Simulation summary

Crystal	Space group	Case	expt.	Method	Remark	Result
FeRuPtGa	F-43m	-	-	DFT (r2SCAN)	-	interband part of Im ε(ω) at a photon energy of 0.5 eV 18; interband part of Im ε(ω) at a photon energy of 0.75 eV 17; interband part of Im ε(ω) at a photon energy of 1 eV 17; interband part of Im ε(ω) at a photon energy of 1.25 eV 18; interband part of Im ε(ω) at a photon energy of 1.5 eV 19; interband part of Im ε(ω) at a photon energy of 2 eV 27
C20H12Cl4N2	P21/c	-	-	r2SCAN+rVV10	-	conduction-band density-of-states effective mass 3.5 mₑ; electron effective density of states (Nc) at 300 K 1.7e+20 cm^-3; energy of the next conduction band above the lowest one 0.00 eV; effective mass of holes 5.4 mₑ; hole density-of-states effective mass 6.5 mₑ; effective density of states in the valence band at 300 K 4.1e+20 cm^-3
NdZnPO	R-3m	electrons in the conduction band	-	r2SCAN+SOC	-	Seebeck coefficient at 600 K and a carrier concentration of 1e+18 cm⁻³ -687 μV/K; Seebeck coefficient at 600 K and a carrier concentration of 1e+19 cm⁻³ -489 μV/K; Seebeck coefficient at 600 K and a carrier concentration of 1e+20 cm⁻³ -293 μV/K; Seebeck coefficient at 600 K and a carrier concentration of 1e+21 cm⁻³ -114 μV/K
RbCeSn2Cl8	C2/m	-	-	r2SCAN+U	-	magnitude of the Ce spin magnetic moment with spin-orbit coupling 0.98 μB; total ms (with SOC) 0.99 μB per formula unit
Mn2NiPd5	I4/mmm	-	-	DFT (r2SCAN)	-	magnitude of the Ni quadrupole coupling constant 15.8 MHz; highest Ni NQR frequency 7.90 MHz
NiAlGe	F-43m	(110) surface, no spin	-	DFT (r2SCAN)	-	surface energy per unit area 1.54 J m-2
La2Zn5Ge3	Ibam	-	-	DFT (r2SCAN)	-	enthalpy of formation -0.54 eV atom⁻¹
Mn3Ni12Ag	P4/mmm	-	-	DFT (r2SCAN)	-	plasma frequency 5.18 eV; square root of the mean-square Fermi velocity 4.29 ×10⁵ m/s; resistivity–mean free path product (ρλ) 10.2 ×10⁻¹⁶ Ω m²; smallest intraband plasma frequency 4.75 eV; largest principal plasma frequency 5.39 eV; figure of merit ρλ along the optimal transport axis 8.91 ×10⁻¹⁶ Ω m²
Te–O glass (33.3 at.% Te and 66.7 at.% O)	-	H dopant on an O site, site-averaged, EF at the VBM, chemical potentials referenced to molecular H2 and O2	-	DFT (r2SCAN)	the same calculation in HSE06 failed its lab check; a learned potential made the glass	defect formation energy E_f in the +1 charge state 0.75 eV; defect formation energy E_f in the 0 charge state 3.04 eV; defect formation energy E_f in the -1 charge state 4.45 eV
C8H9BrF3NO	P1	-	-	r2SCAN+SOC	-	valence-band spin splitting Δv 0.00 meV; conduction-band spin splitting Δc 0.00 meV
(100)-oriented BaCu3InS4 surface	Ama2	terminated by half a layer of Ba, with S beneath	-	DFT (r2SCAN)	-	direction-averaged surface stress (tensile positive) 0.6 N/m
LaW2Ge2C	P4/mmm	-	-	hybrid DFT (HSE06)	-	mean atomic volume 16.8 Å3/atom
ordered Cs1.5K0.5CoCl4	P-3m1	-	-	r2SCAN+U+rVV10 shifted to the HSE06 gap	-	refractive index perpendicular to the c axis at 589 nm 1.63; refractive index n in the crystallographic c direction at λ = 589 nm 1.67
SrLaAg2	Amm2	-	-	DFT (r2SCAN)	-	strontium 4d density of states at the Fermi energy per eV per strontium atom 0.61; lanthanum 5d density of states at the Fermi energy per eV per lanthanum atom 1.42; lanthanum 4f density of states at the Fermi energy per eV per lanthanum atom 0.13; silver 4d density of states at the Fermi energy per eV per silver atom 0.037
P63/mmc MoS2 (0001)/I4/mcm SrS2 (112) heterostructure	-	-	-	r2SCAN+rVV10 with HSE06 band edges	-	valence band offset ΔEv (positive if lower in SrS2) -0.703 eV; conduction band offset ΔEc (positive if lower in SrS2) -1.63 eV
silicon disulfide (SiS2)	Pna21	-	SiS2 (Ibam): formation enthalpy = -250 kJ/mol (298 K, thermochemical tables)	DFT (r2SCAN)	-	enthalpy of formation -0.71 eV atom⁻¹